Simulation summary

* β-LiAsSe2, holes: HSE06+SOC Seebeck coefficient α for a doping density of 1e+18/cm³ at 600 K 666 μV/K, Seebeck coefficient α for a doping density of 1e+19/cm³ at 600 K 468 μV/K, Seebeck coefficient α for a doping density of 1e+20/cm³ at 600 K 275 μV/K, Seebeck coefficient α for a doping density of 1e+21/cm³ at 600 K 108 μV/K
* rhombohedral rubidium plutonium fluoride RbPuF6 [R-3, #148]: HSE06 hybrid DFT calculated band gap E_g 3.78 eV
* Li2Mn(SO4)2 [P21/c], (010) surface, ending in O (out of LiO2) over SO, LiO (out of LiO2) and O, from the bulk band edges: HSE06 hybrid DFT E_vac − E_CBM 2.39 eV
* InTaO4 [Cmcm]: PET-OMAD-S (machine-learned potential) V/N 14.8 A^3/atom [experimental value: InTaO4 (P2/c): volume 11.98 Å³/atom (diffraction)]
* monoclinic CoFe3P4O16 [Pm, #6]: r²SCAN+U calculated band gap E_g 1.49 eV
* monoclinic sodium thulium yttrium sulfide Na3TmY2S6 [C2/m, #12]: r2SCAN meta-GGA electron effective mass 0.57 mₑ
* A15 IrTi3: vdW-DF3-opt2 m_spin(Ti) 0.00 μ_B
* tetragonal Sc2TeO6 [P42/mnm, #136], point defect H_i: r²SCAN with HSE06 band edges transition level ε(+/-) measured from the VBM 3.04 eV, transition level ε(+/-) measured down from the CBM 1.30 eV
* orthorhombic calcium lead titanium oxide CaPbTi2O6 [Pmm2, #25]: HSE06+BSE E_B of the lowest-lying direct exciton 0.490 eV, lowest optically allowed excitonic transition energy 4.088 eV, n_BSE(589 nm) 2.280
* monoclinic KNd(SO4)2·H2O [P21/c, #14], point defect v_K: r²SCAN with HSE06 band edges (remark: further charges may be stable) zero-phonon line for electron capture in charge state 0 5.80 eV, d_FC (electron capture, initial charge state 0) 1.97 eV, ⟨ħω⟩ (e⁻ capture, initial q = 0) 74 meV, classical energy barrier to non-radiative electron capture by the defect in charge state 0 1.86 eV, emission maximum assuming radiative electron capture by a center of charge 0 3.83 eV, full width at half maximum of the emission band at room temperature for electron capture at charge 0 0.95 eV
* monoclinic AuGeP [C2, #5], electron carriers: HSE06+SOC Seebeck coefficient α for a doping density of 1e+18/cm³ at room temperature -353 μV/K, Seebeck coefficient α for a doping density of 1e+19/cm³ at room temperature -180 μV/K, Seebeck coefficient α for a doping density of 1e+20/cm³ at room temperature -79 μV/K, Seebeck coefficient α for a doping density of 1e+21/cm³ at room temperature -49 μV/K
* BiN2F5 [Immm]: rev-vdW-DF2 formation energy from the elements -1.37 eV/atom